Computed values

| Formula | Space group | System | experiment | Method | Result |
|---|---|---|---|---|---|
| monoclinic Ca₂P₂S₆ | P2₁/c | - | - | DFT-HSE06 | calculated direct gap Eg^dir 4.24 eV |
| berlinite (aluminum phosphate) | - | - | - | DFT-r2SCAN | κL along the highest-κ direction at 300 K (r2SCAN, BTE) 4.91 W/mK; thermal-conductivity-weighted median phonon mean free path at 300 K from r2SCAN BTE calculations 7.9 nm; mean κ_lat at 300 K with no phonon–isotope scattering (r2SCAN phonon BTE) 3.33 W/mK; 4ph scattering rate Γ_4ph normalised by the total rate for heat-carrying modes at 300 K (BTE with r2SCAN force constants) 37 % |
| monoclinic AcPtSn intermetallic | P2₁/c | - | - | r²SCAN+rVV10 | theoretical density 11.03 g cm⁻³; signed distance to the hull of all other phases (positive above) 75 meV atom⁻¹; cohesive energy 5.50 eV/atom; D(EF) 0.55 per eV per atom |
| tetragonal Ba₂BiO₄ (barium bismuth oxide) | I4/mmm | - | - | DFT-r2SCAN | theoretical density 7.08 g cm⁻³; signed distance to the hull of all other phases (positive above) 8 meV atom⁻¹; cohesive energy 4.76 eV/atom; D(EF) 0.11 per eV per atom |
| tetragonal AgZn₂GaTe₄ (silver zinc gallium telluride) | P-42m | - | - | r²SCAN+rVV10 | conduction-band effective mass 0.19 m_e |
| cubic LiCuSb (lithium copper antimonide) | F-43m | - | - | DFT-r2SCAN | calculated E_gap 0.00 eV |
| trigonal Cs₂LiCoF₆ (cesium lithium cobalt fluoride) | P-3m1 | - | - | r²SCAN+U | average volume per atom 16.4 Å3/atom |
| HfWTiC3 | P3m1 | - | - | DFT-PBEsol | theoretical density 11.52 g cm⁻³; average nearest-neighbor distance 2.188 angstrom; lattice parameter along the a axis 3.120 angstrom; cell length c 7.628 angstrom; mean distance between the titanium site and the 6 closest atoms 2.179 angstrom |
| orthorhombic CaNiIn₄ intermetallic | Cmcm | - | volume = 22.13 Å³/atom (diffraction) | DFT-PBE | average volume per atom 23.2 Å3/atom |
| tetragonal AlHfTaO₆ (aluminum hafnium tantalum oxide) | P4₂nm | - | - | DFT-PBE | magnetic moment 0.00 μB/atom |
| hexagonal ReB2 | P63/mmc | +1% uniaxial strain along [0001], other dimensions held | - | DFT-PBEsol | ρ0 × λ (∥ c) 6.171 10⁻¹⁶ Ω m²; elastic strain energy 2.943 meV atom⁻¹; uniaxial stress (tension positive) 10.35 GPa |
| orthorhombic B₂NP | Amm2 | -1.5% strain applied along the [100] axis | - | PBE+D3(BJ) | lattice parameter along the a axis 2.828 angstrom; length of lattice vector b 3.264 angstrom; cell length c 8.978 angstrom; theoretical density 2.669 g cm⁻³; average nearest-neighbor distance 1.553 angstrom; minimum first-shell coordination distance d_min of P 1.835 angstrom |